r2SCAN gives MoSi2-type AlAu2 (I4/mmm) an electronic density of states near the Fermi level (within about 0.2 eV) of 0.225 states/eV per atom and a mean carrier speed at the Fermi energy of 12.25 10⁵ m/s. LDA+U predicts that PbSrCrSnO6 (F-43m) (remark: doubtful: the average over energy may be far from the value at the Fermi level itself, and can even change the other way) has an electronic density of states near the Fermi level (within about 0.2 eV) of 0.489 states/eV per atom. HSE06 predicts that L10 NiPt (+2.4% biaxial strain parallel to (100), zero out-of-plane strain) has an electronic density of states near the Fermi level (within about 0.2 eV) of 0.363 states/eV per atom, a spin polarization near the Fermi level of -38.08 %, a largest on-site spin moment of 1.339 μB, an E(ε) − E(0) of 21.53 meV/atom and an average in-plane stress (σ_xx + σ_yy)/2 (tensile > 0) of 9.960 GPa. As measured, unstrained Ni0.5Pt0.5 (alloy, Fm-3m) has an ordered moment of 0.28 μB (for Ni, magnetic diffuse neutron scattering). AM05 predicts that Pd4Se (P-42_1c) ([001] axis strained uniaxially by +3.6%) has an electronic density of states near the Fermi level (within about 0.2 eV) of 0.455 states/eV per atom, an E(ε) − E(0) of 4.750 meV/atom and a σ (uniaxial, tension positive) of 2.570 GPa. r2SCAN+SOC predicts that Pt3Pd (I4/mmm) has an electronic density of states near the Fermi level (within about 0.2 eV) of 1.601 states/eV per atom and a mean carrier speed at the Fermi energy of 2.891 10⁵ m/s. HSE12s gives the (001) surface of YRu4P2 (P42/mnm) (5.6 Å film) an electronic density of states near the Fermi level (within about 0.2 eV) of 0.658 states/eV per atom. LDA gives HfLi4Zn (F-43m) an electronic density of states near the Fermi level (within about 0.2 eV) of 0.367 states/eV per atom. PBEsol predicts that ruthenium sesquisilicide (I4/mmm) has an electronic density of states near the Fermi level (within about 0.2 eV) of 0.776 states/eV per atom, a spin polarization near the Fermi level of -12.42 %, a largest on-site spin moment of 0.264 μB, an orientationally averaged unscreened plasma frequency of 4.485 eV, an ab-plane unscreened plasma frequency of 4.446 eV and an intraband plasma energy for polarisation parallel to the c axis of 4.562 eV.